DFT results

antifluorite Li2Te, +1.2% uniaxial strain along [111] by PBEsol => lattice constant a 6.464 Å, crystallographic density Dx 3.480 g/cm3, mean nearest-neighbor separation 2.794 Å, shortest Te–neighbor distance in the first coordination shell 2.794 Å, longest Te bond length in the first coordination shell 2.816 Å, average transverse strain -0.220 % [experiment: unstrained Li2Te (antifluorite, Fm-3m): a = 6.517 Å; unstrained Li2Te (fluorite, Fm-3m): density 3.39 g/cm³ (X-ray)]
GaAlCu2O4 (P-3m1) by PBE => lattice constant a 2.951 Å, cell length c 11.50 Å
face-centered cubic Pt by PBEsol => lattice constant a 3.918 Å, crystallographic density Dx 21.54 g/cm3, mean nearest-neighbor separation 2.770 Å, shortest Pt–neighbor distance in the first coordination shell 2.770 Å, longest Pt bond length in the first coordination shell 2.770 Å [experiment: a = 3.923 Å (face-centered cubic), density 21.37 g/cm³ (fcc)]
Si9Ge3N16 (P1), C substituting for N (site 3 of 16), 1 in 16 by LDA => lattice constant a 5.727 Å, lattice parameter b 7.841 Å, cell length c 7.928 Å, average distance from the dopant site to its 3 nearest neighbors 1.820 Å, ΔV/V (per-atom volumes) 1.499 %
Al2GaP3 (I-4m2), -0.8% uniaxial strain along [001] by PBEsol => lattice constant a 3.874 Å, cell length c 16.23 Å, crystallographic density Dx 2.954 g/cm3, mean nearest-neighbor separation 2.362 Å, shortest Al–neighbor distance in the first coordination shell 2.362 Å, longest Al bond length in the first coordination shell 2.365 Å
ZrSiC2 (R3m), +2.25% uniaxial strain along [0001] by PBEsol => lattice constant a 3.268 Å, cell length c 17.26 Å, crystallographic density Dx 4.472 g/cm3, mean nearest-neighbor separation 1.985 Å, shortest C–neighbor distance in the first coordination shell 1.924 Å, longest C bond length in the first coordination shell 2.118 Å
MnZrGe (Pnma) by PBE => lattice constant a 6.610 Å, lattice parameter b 3.891 Å, cell length c 7.772 Å
Ge3Si (P-4m2), -1.5% biaxial strain in the (001) plane by r2SCAN => lattice constant a 3.908 Å, cell length c 5.660 Å, crystallographic density Dx 4.724 g/cm3, mean nearest-neighbor separation 2.403 Å, shortest Ge–neighbor distance in the first coordination shell 2.394 Å, longest Ge bond length in the first coordination shell 2.432 Å
CsCl-type AuSc by r2SCAN => lattice constant a 3.387 Å, crystallographic density Dx 10.34 g/cm3, mean nearest-neighbor separation 2.933 Å, mean separation ⟨d⟩ between gold and its 8 closest neighbors 2.933 Å [experiment: a = 3.37 Å (diffraction)]
In3La (Pm-3m) by PBEsol => lattice constant a 4.706 Å, crystallographic density Dx 7.703 g/cm3, mean nearest-neighbor separation 3.327 Å, shortest In–neighbor distance in the first coordination shell 3.327 Å, longest In bond length in the first coordination shell 3.327 Å [experiment: a = 4.732 Å]
TaTi3Si4 (Pmmm) by PBE => lattice constant a 3.595 Å, lattice parameter b 4.407 Å, cell length c 7.569 Å
NiYSb (F-43m) by PBEsol => lattice constant a 6.271 Å, crystallographic density Dx 7.256 g/cm3, mean nearest-neighbor separation 2.715 Å, shortest Sb–neighbor distance in the first coordination shell 2.715 Å, longest Sb bond length in the first coordination shell 2.715 Å [experiment: a = 6.312 Å (diffraction)]
InScYN3 (Imm2), barium atom occupying an yttrium lattice site (Ba_Y), 1 in 5 by PBEsol => lattice constant a 3.330 Å, lattice parameter b 4.780 Å, cell length c 9.910 Å, average distance from the dopant site to its 6 nearest neighbors 2.556 Å, ΔV/V (per-atom volumes) 3.421 %
Al3B5As8 (Pm) by PBEsol => lattice constant a 6.201 Å, lattice parameter b 3.293 Å, cell length c 12.80 Å, crystallographic density Dx 4.685 g/cm3, mean nearest-neighbor separation 2.078 Å, lattice parameter β (conventional cell) 95.50 degrees
Cs2PbSnI6 (P4/m) by PBEsol => lattice constant a 8.550 Å, cell length c 6.315 Å, crystallographic density Dx 4.868 g/cm3, mean nearest-neighbor separation 3.267 Å
fcc Ti, at 4 GPa by PBEsol => lattice constant a 4.012 Å, crystallographic density Dx 4.923 g/cm3, mean nearest-neighbor separation 2.837 Å, shortest Ti–neighbor distance in the first coordination shell 2.837 Å, longest Ti bond length in the first coordination shell 2.837 Å, relative volume variation -3.243 % [experiment: Ti (P63/mmc) at ambient pressure: density 4.5 g/cm³ (wire); Ti (fcc, Fm-3m): a = 4.02 Å (film, nanostructure, nanocrystalline, initial growth stage, ion-beam sputtered)]